With r2SCAN, we obtain for BaCuAl2 (R-3m) an atomic volume of 24.8 Å³ per atom.
When GaFe (R-3m) is measured, the volume is 13.33 Å³/atom (diffraction). Calculations on GaFe (Pm-3m) with LDA yield an atomic volume of 11.2 Å³ per atom.
Calculations on Nb3Mo2 (I4/mmm) with r2SCAN yield an atomic volume of 16.9 Å³ per atom.
Calculations on AgCuCo2O4 (P-6m2) with HSE03 yield an atomic volume of 10.4 Å³ per atom.
As measured, NaCuO2 (C2/m) has a volume of 11.45 Å³/atom (diffraction). With r2SCAN+U+rVV10, we obtain for sodium cuprate(III) (Pmmn) an atomic volume of 10.7 Å³ per atom.
With r2SCAN+rVV10, we obtain for Cs4AuCuAs2 (C2/m) (-0.75% uniaxial strain along [100]) an atomic volume of 34.4 Å³ per atom.
Calculations on Zr3NbTi2Ge4 (Amm2) (-1.6% biaxial strain in the (100) plane) with r2SCAN yield an atomic volume of 17.6 Å³ per atom.
Calculations on LiCaCoH6 (F-43m) with r2SCAN yield an atomic volume of 8.5 Å³ per atom.
Calculations on ZrTi3C2 (P-3m1) with r2SCAN yield an atomic volume of 14.4 Å³ per atom.
Calculations on DyPd2P2 (I4/mmm) with r2SCAN yield an atomic volume of 16.4 Å³ per atom.
With r2SCAN, we obtain for Sr6Pt2Au (P-31m) (ε_biax = +1.2% in the (0001) plane) an atomic volume of 39.5 Å³ per atom.
Calculations on SrPt2B2C (I4/mmm) with r2SCAN yield an atomic volume of 13.4 Å³ per atom.
Calculations on LuMo5 (P4/mmm) (-0.5% uniaxial strain along [100]) with PBEsol yield an atomic volume of 16.5 Å³ per atom.
Calculations on TiCoAuGa (I-4m2) (P = 4 GPa) with PET-OMat-S (machine-learned potential) (remark: doubtful: it relaxed to a cell whose proportions differ from the given one's by over 8%) yield an atomic volume of 14.2 Å³ per atom.
Calculations on Pb2Ge2STe3 (R3m) with MACE-MPA-0 (machine-learned potential) yield an atomic volume of 30.3 Å³ per atom.
With PBEsol, we obtain for Cs2SeI4 (I4/mmm) (ε_biax = -1.5% in the (001) plane) an atomic volume of 48.5 Å³ per atom.
With HSE06, we obtain for Hf2WAu (P4/mmm) an atomic volume of 19.0 Å³ per atom.
With r2SCAN, we obtain for Ca5Sn2As6 (P2/m) an atomic volume of 26.0 Å³ per atom.
With r2SCAN, we obtain for a configurationally random alloy of CaxSr1−xRh2Ge2 (x = 0.5) (I4/mmm) an atomic volume of 18.4 Å³ per atom.
Calculations on VMo (Pm-3m) (1/1 superlattice) with revTPSS yield an atomic volume of 14.2 Å³ per atom.
With r2SCAN, we obtain for ScTi2InN (P4/mmm) an atomic volume of 15.7 Å³ per atom.
Calculations on Fr5HI4 (I4) with r2SCAN+rVV10 yield an atomic volume of 54.7 Å³ per atom.
In experiments on Ca2ThSi8O20 (I422), the volume is 13.45 Å³/atom (diffraction). Calculations on ekanite (Ca2ThSi8O20) with r2SCAN yield an atomic volume of 13.6 Å³ per atom.
With r2SCAN+rVV10, we obtain for Ca2YbCu2O4Br2 (I4/mmm) an atomic volume of 15.7 Å³ per atom.
Calculations on Na2MgCl4 (Cmmm) with r2SCAN+D3(BJ) yield an atomic volume of 23.3 Å³ per atom.
In experiments on MnAs (Pnma), the volume is 16.73 Å³/atom (diffraction). With r2SCAN, we obtain for α-MnAs (P63/mmc) an atomic volume of 17.4 Å³ per atom.
Calculations on CsRbLiRhBr6 (P3m1) with WC yield an atomic volume of 30.4 Å³ per atom.
Calculations on NiGe4 (P3121) with SevenNet-l3i5 (machine-learned potential) yield an atomic volume of 17.0 Å³ per atom.
With r2SCAN, we obtain for ScAlN2 (Pna21) an atomic volume of 12.1 Å³ per atom.
Calculations on Zn2Pt2O7 (Fd-3m) with r2SCAN yield an atomic volume of 10.8 Å³ per atom.
With PBEsol, we obtain for L12 PtPd3 (Pm-3m) an atomic volume of 14.6 Å³ per atom.
With HSE06, we obtain for YLu2TaO7 (Cmcm) an atomic volume of 12.8 Å³ per atom.